DFT results

We ran DFT-r2SCAN on ScCuBi2 in P4/nmm and found that its unscreened plasma energy of free electrons is 4.93 eV, its least unscreened plasma energy over polarisations is 3.25 eV, its lowest plasmon is 14.38 eV, its plasmonic quality −ε1/ε2 at 633 nm is 0.20, its sunlight absorbed by an opaque piece is 36 % and its daylight through a 10 nm film is 18 %.
When Ag2FeGeSe4 in Pmn21 is calculated with DFT-r2SCAN, the hole mass (along c) is 1.3 m_e, the hole mass (along a) is 3.8 m_e and the hole mass (along b) is 23 m_e.
When yttrium tungstate in C2/c, no. 15 is calculated with DFT-HSE06, the calculated band gap is 5.2 eV.
We ran DFT-r2SCAN on Mo4V5Nb in P4/mmm, no. 123 and found that its resistivity times mean free path along worst axis is 10.8 ×10⁻¹⁶ Ω m².
When C4H8N3O4P in P1, no. 1 (external pressure of 3 GPa) is calculated with DFT (LDA) (remark: doubtful), the electron effective mass is 2.24 electron masses.
We ran DFT-r2SCAN on FePt2 in Cmcm and found that its states at the Fermi level is 0.53 per eV per atom.
When WTaB2 in Amm2, no. 38 is calculated with DFT-r2SCAN, the states at Fermi level with spin-orbit coupling is 0.33 per eV per atom and the cohesive energy with spin-orbit coupling is 7.51 eV/atom.
When InPF6 in R-3, no. 148 is calculated with DFT-r2SCAN, the bulk modulus is 19 GPa.
When Sc2GeO5 in C2/c, no. 15 is calculated with DFT-r2SCAN, the electronic permittivity is 3.67, the ionic permittivity is 7.60, the refractive index is 1.92, the birefringence is 0.020, the reflectance below the gap is 0.099 and the electronic polarisability is 11.4 Å³ per formula unit.
When Sb4As2Se3 in C2/m, no. 12 is calculated with optB86b-vdW, the formation energy is -0.1 eV per atom.
We ran SevenNet-0 (machine-learned potential) on AgPtIr2Mo4 in Pmm2, no. 25 (+1.5% biaxial strain parallel to (001)) and found that its volume is 16 Å³ per atom.
When Sc2MgS3 in P-3m1, no. 164 is calculated with DFT-r2SCAN, the resistivity times mean free path along worst axis is 230 ×10⁻¹⁶ Ω m².
When PtPd in Pmmn, no. 59 is calculated with DFT-r2SCAN, the resistivity times mean free path along worst axis is 6.48 ×10⁻¹⁶ Ω m² and the spin polarisation of current is 3 %.
When Al2Ga3InAs6 in Pm, no. 6 is calculated with LAK, the calculated widest gap near the Fermi level is 1.350 eV and the calculated gap between filled and empty levels is 1.350 eV.
We ran DFT-r2SCAN on ReSm3O7 in Amm2, no. 38 and found that its rms displacement along one axis at 0 K (Sm) is 0.032 Å, its rms displacement along one axis at 0 K (Re) is 0.026 Å and its rms displacement along one axis at 0 K (O) is 0.058 Å.
When RhZn3K2F12 in C2/m, no. 12 is calculated with DFT-r2SCAN, the formation energy is -2.5 eV per atom.
When TiCrAgS4 in Cm, no. 8 is calculated with r²SCAN shifted to the HSE06 gap, the refractive index at 589 nm (along b) is 3.22, the refractive index at 589 nm (at 53° from a) is 3.34 and the refractive index at 589 nm (at 28° from c) is 4.17.
We ran r²SCAN+rVV10 on Zn-Al-O glass (cation ratio Zn:Al = 73:27) (remark: a learned potential made the glass) and found that its mean Born charge (Al) is 2.66 e, its mean Born charge (O) is -1.94 e and its mean Born charge (Zn) is 2.04 e.
When BaInGa2Ge in Imm2 is calculated with DFT-r2SCAN, the states at the Fermi level per eV per atom of its element (Ba 5d) is 0.21, the states at the Fermi level per eV per atom of its element (In 5s) is 0.076, the states at the Fermi level per eV per atom of its element (In 5p) is 0.16, the states at the Fermi level per eV per atom of its element (Ga 4s) is 0.064, the states at the Fermi level per eV per atom of its element (Ga 4p) is 0.17 and the states at the Fermi level per eV per atom of its element (Ge 4s) is 0.036.
When AlGaNi2Mg4 in P-6m2, no. 187 is calculated with DFT-r2SCAN (remark: metallic, and in good metals electrons carry most of the heat), the bulk over shear modulus is 1.63, the longitudinal sound speed is 5.96 km/s, the transverse sound speed is 3.46 km/s, the mean sound speed is 3.84 km/s, the Debye temperature is 449 K and the minimum lattice thermal conductivity is 1.1 W/(m K).
When LiCdSb in F-43m is calculated with r²SCAN+rVV10, the mean on site force constant (Li) is 25 N/m, the mean on site force constant (Cd) is 65 N/m and the mean on site force constant (Sb) is 104 N/m.
We ran r²SCAN shifted to the HSE06 gap on Ga6Ba5O14 in Cmc21, no. 36 and found that its refractive index at 589 nm (along a) is 1.84, its refractive index at 589 nm (along b) is 1.82 and its refractive index at 589 nm (along c) is 1.84.
When CaAg5 in F-43m is calculated with DFT-r2SCAN, the mean Bader basin volume (Ca) is 14.1 Å³ and the mean Bader basin volume (Ag) is 21.1 Å³.
We ran DFT-HSE06 on Mg on Ga's site in InGa7O12 in P-1 (site 2i at 0.28 0.04 0.04) (remark: further charges may be stable) and found that its transition level above valence band (+1/0) is 0.19 eV, its transition level below conduction band (+1/0) is 3.74 eV, its transition level above valence band (0/-1) is 0.84 eV and its transition level below conduction band (0/-1) is 3.09 eV.
We ran DFT-HSE06 on the (10-10) facet of SnB2O3F2 in P31m, no. 157 (top layer half a plane of SnO, then BF, from the bulk band edges) and found that its surface ionization energy is 7.1 eV.
We ran r²SCAN+rVV10 on Cr(110) on CaWO4(001) (scheelite structure) and found that its spacing is 1.61 Å.
When SrP8N14 in Cmcm, no. 63 is calculated with DFT-r2SCAN (remark: without LO-TO splitting), the highest zone-center phonon is 1579 cm⁻¹.
We ran vdW-DF-cx on bismuth tellurochloride in P63mc, no. 186 and found that its calculated smallest direct gap is 1.158 eV. Experimentally, it has a band gap of 0.7 eV (polar hexagonal layered, optical spectroscopy).
We ran DFT-HSE06 on yttrium dialuminide in P6/mmm, no. 191 and found that its mean Fermi velocity is 6.074 10⁵ m/s.
We ran PBEsol+DMFT on Nb2CuS5O in P1, no. 1 and found that its largest lasting moment of a d shell in the paramagnet is 0.062 μB, its largest instantaneous moment of a d shell is 1.623 μB and its mass enhancement of the quasiparticles is 1.025.
When the (11-20) surface of InAl2BAs4 in R3m (7.9 Å film) is calculated with DFT-PBEsol, the surface energy is 0.5 J/m².
When In4Co6NiAu in P3m1, no. 156 is calculated with PBEsol+DMFT, the largest lasting moment of a d shell in the paramagnet is 1.806 μB and the largest instantaneous moment of a d shell is 1.959 μB.